Calculated properties

- h-BN (P63/mmc), interstitial C: DD-RSH-CAM (-/0) CTL above the VBM 2.96 eV, (-/0) CTL below the CBM 3.78 eV, (2-/-) CTL above the VBM 4.84 eV, (2-/-) CTL below the CBM 1.90 eV
- Sr6AuN (C2/m): r²SCAN+rVV10 magnetisation μ0M 0.015 T, spin polarization at the Fermi level 9 %
- Ag₂IrO₅ (C2/c): r²SCAN N(EF) with SOC 0.38 per eV per atom
- C38-type manganese aluminum germanide, biaxially strained by +2% in the (110) plane, cell otherwise fixed: GGA-PBEsol lowest zone-center optical phonon frequency (negative if imaginary) 118.6 cm⁻¹
- LaPaO₄ (R-3m): GGA-PBEsol cell volume per atom 13.8 A^3/atom
- ScMgNi2 (P4/mmm): r²SCAN avg. Bader charge (Sc) 1.47 e, avg. Bader charge (Mg) 1.55 e, avg. Bader charge (Ni) -1.51 e
- Ti₂CuGa₃ (Fmmm): r²SCAN imaginary part of the interband dielectric function at 0.5 eV 48, imaginary part of the interband dielectric function at 0.75 eV 39, imaginary part of the interband dielectric function at 1 eV 32, imaginary part of the interband dielectric function at 1.25 eV 27, imaginary part of the interband dielectric function at 1.5 eV 22, imaginary part of the interband dielectric function at 2 eV 15
- Sc₆Ge₂PTe₃ (C2/m): r²SCAN G-modulus 50.5 GPa, Young's modulus (Y) 124 GPa, transverse contraction ratio 0.23, volumetric mass density 5.01 g cm⁻³, incompressibility K 76.4 GPa, universal anisotropy 0.36
- MnSnO3 (R-3c): r²SCAN+U shifted to the HSE06 gap refractive index in the long-wavelength limit 2.00, high-frequency dielectric constant ε∞ 3.99, refractive index at 589 nm 2.05, birefringence in the long-wavelength limit 0.044, double refraction for 589 nm light 0.055, direct-transition absorption onset at α = 1 × 10⁴ cm⁻¹ 2.86 eV
- In₂AsP (P-4m2), arsenic-on-indium antisite defect: r²SCAN+rVV10 with HSE06 band edges (remark: further charges may be stable) (+/2+) CTL above the VBM 0.32 eV, (+/2+) CTL below the CBM 0.56 eV, (0/+) CTL above the VBM 0.67 eV, (0/+) CTL below the CBM 0.21 eV
- TiPd₉Sn₂ (P4/mmm): r²SCAN orbital-resolved DOS at EF for Ti 3d (eV⁻¹ per Ti atom) 0.40, orbital-resolved DOS at EF for Pd 4d (eV⁻¹ per Pd atom) 0.094, orbital-resolved DOS at EF for Sn 5s (eV⁻¹ per Sn atom) 0.040, orbital-resolved DOS at EF for Sn 5p (eV⁻¹ per Sn atom) 0.28
- Bi (bismuth) (Pnma): GGA-PBEsol maximum first-shell bond length around bismuth 3.236 Å
- Cu₇Ga (Fm-3m): vdW-DF3-opt1 formation energy per atom -0.05 eV/atom
- AgAlS₂ (silver aluminium sulfide) (Pna2₁): GGA-PBEsol (remark: doubtful) mh* (harmonic average over directions) 0.764 m_0
- C₉H₁₁ClN₂O (P-1), under 0.5 GPa pressure: HISS calculated energy band gap 4.02 eV
- Fm-3m PrN(100) on F-43m ZnTe(110): r²SCAN+rVV10 work of separation (WoS) 0.579 J m-2, shortest nearest-neighbor distance across the interface 1.96 Å, interfacial dipole -1.99 eV
- SrO2 (I4/mmm): r²SCAN cell volume per atom 13.9 A^3/atom [lab value: volume = 13.76 Å³/atom (diffraction)]
- ScV₂O₆ (Cm): r²SCAN+U largest local spin moment inside an integration sphere 0.70 Bohr magnetons
- YLuNi₂In₄ (Amm2): GGA-PBEsol (remark: doubtful) density of states within about 0.2 eV of the Fermi energy 0.451 states/eV per atom
- AlNbO₄ (aluminium niobate) (P2/c): MACE-MPA-0 (machine-learned potential) shear modulus (VRH average) 75.84 GPa, polycrystalline Young's modulus (Hill) 200.6 GPa, isotropic Poisson ratio (VRH) 0.322, longitudinal sound velocity vl (polycrystalline) 7.718 km s⁻¹, vt (polycrystal) 3.952 km s⁻¹, ΘD (elastic) 602.3 K
- tetragonal Cs₂HgO₂(101) with a trigonal MgBr₂(0001) overlayer: r²SCAN+rVV10 work of separation (WoS) 0.136 J m-2, shortest nearest-neighbor distance across the interface 3.58 Å, interfacial dipole 0.102 eV
- Bi₄Ta₂O₁₁ (P-1), tantalum self-interstitial: r²SCAN with HSE06 band edges (remark: further charges may be stable) ZPL for capture of a valence-band hole (initial charge state +4) 2.46 eV, relaxation energy for hole capture in charge state +4 0.89 eV, luminescence peak if a centre of charge +4 captures a hole radiatively 1.58 eV, spectral width of the emission at T = 300 K (h⁺ capture, initial q = +4) 0.59 eV
- SrAlP (Pnma): r²SCAN small-sphere absorption in water over the 400–700 nm range 9.3 μm²/μm³, small-sphere absorption in water over the 700–1350 nm range 4.4 μm²/μm³
- ZnBeSi₂N₄ (I-4): r²SCAN powder d_eff 2.11 pm/V, max. d_SHG (all polarizations parallel) 2.89 pm/V, Miller δ 0.045 pm/V